DFT results

Within revTPSS, Ba5(BO3)3F (space group Pnma) is found to have an average volume per atom of 16.3 A^3/atom. Measurements on Ba5(BO3)3F (Pnma) find a volume of 16.12 Å³/atom (293 K, diffraction).